DFT results

Formula & Space group & Case & Functional & Atomic volume [Å3/atom] & experimental value \\
\hline
NbHfCo$_{4}$Si$_{4}$ & Cmmm, #65 & - & MACE-MPA-0 (machine-learned potential) & 13.0 & - \\
Hf$_{3}$Ca$_{5}$Ge$_{6}$SiTeO$_{28}$ & Pm, #6 & - & r2SCAN & 10.7 & - \\
InFeLi$_{2}$O$_{4}$ & I$\bar{4}$m2, #119 & - & r²SCAN+U & 10.0 & - \\
CsSb$_{4}$O$_{6}$Br & P6/mmm, #191 & - & r²SCAN+rVV10 & 22.8 & - \\
SrPtGe & P213 & - & r2SCAN & 24.3 & - \\
Cu$_{3}$CrTe$_{3}$Se & R3m, #160 & - & PBEsol & 23.6 & - \\
Cu$_{3}$AsSe$_{4}$ & I$\bar{4}$2m, #121 & -0.8% uniaxial strain along [001] & HSE06 & 21.6 & - \\
hydroxyl topaz (Al$_{2}$SiO$_{6}$H$_{2}$) & Pnma, #62 & - & vdW-DF-cx & 8.2 & - \\
ordered Hf$_{0.5}$Zr$_{0.5}$RhAs & R3m, #160 & - & PET-MAD-S 1.6+D3(BJ) (machine-learned potential) & 18.4 & - \\
Ru$_{2}$BaSi$_{2}$ & I4/mmm, #139 & - & r2SCAN & 20.7 & - \\
MoP & P-6m2 & +2% biaxial strain in the (11-20) plane & HISS & 14.3 & unstrained MoP (P-6m2): volume 14.35 Å³/atom (diffraction) \\
Ba$_{4}$B$_{11}$O$_{20}$F & Cmc2$_{1}$, #36 & - & PBEsol & 12.1 & volume 12.04 Å³/atom (296 K, diffraction) \\
Al$_{3}$Rh$_{2}$Ti & P4/mmm, #123 & - & PET-OMat-S (machine-learned potential) & 14.5 & - \\
ThFr$_{2}$F$_{6}$ & Immm, #71 & - & r2SCAN & 22.8 & - \\
K$_{2}$SiN$_{2}$ & I$\bar{4}$2d, #122 & - & r2SCAN & 16.0 & - \\
IrSeI & C2/m, #12 & - & r²SCAN+rVV10 & 25.3 & - \\
Rh$_{3}$ScGe$_{2}$ & P6$_{3}$/mmc, #194 & - & r2SCAN & 15.1 & - \\
quaternary Heusler CoFeCrGe & F$\bar{4}$3m, #216 & +1.6% biaxial strain in the (001) plane & LDA & 10.9 & - \\
ordered Cs$_{0.2}$K$_{0.8}$H & C2/m, #12 & -0.5% biaxial strain in the (001) plane & MACE-MPA-0 (machine-learned potential) & 24.2 & - \\
Ti3Ru & Fm-3m & at 5 GPa & PET-OMat-S (machine-learned potential) & 15.1 & - \\
α-Ga$_{2}$O$_{3}$ & R$\bar{3}$c, #167 & - & GFN1-xTB (tight binding) & 10.4 & Ga2O3 (C2/m): volume 10.44 Å³/atom (273 K, diffraction) \\
Mo$_{6}$ThSe$_{2}$S$_{6}$ & P$\bar{1}$, #2 & - & r2SCAN & 19.0 & - \\
CoBi$_{2}$O$_{6}$ & Pnnm, #58 & - & r²SCAN+U & 13.4 & - \\
SrBi2OsO8 & Cmmm & - & r2SCAN & 15.7 & - \\
Na$_{2}$CN$_{2}$ & C2/m, #12 & - & GAM & 13.6 & - \\
baddeleyite-type NbON & P2$_{1}$/c, #14 & - & HSE06 & 10.6 & volume 10.65 Å³/atom (diffraction) \\
CuP$_{3}$O$_{9}$ & P2$_{1}$2$_{1}$2$_{1}$, #19 & - & r2SCAN & 11.2 & - \\
CaRh6Se8 & R-3 & - & r2SCAN & 19.8 & - \\
Y2ScAl & Imm2 & - & r2SCAN & 26.3 & - \\
NiK$_{4}$Sb$_{2}$S$_{8}$ & P$\bar{1}$, #2 & - & r²SCAN+rVV10 & 27.4 & - \\
AuLaSb & P3m1, #156 & - & BEEF-vdW & 27.9 & AuLaSb (P63/mmc): volume 26.13 Å³/atom (295 K, diffraction) \\
InNaTe$_{2}$ & I$\bar{4}$2d, #122 & - & r2SCAN & 38.4 & InNaTe2 (I4/mcm): volume 31.53 Å³/atom (diffraction) \\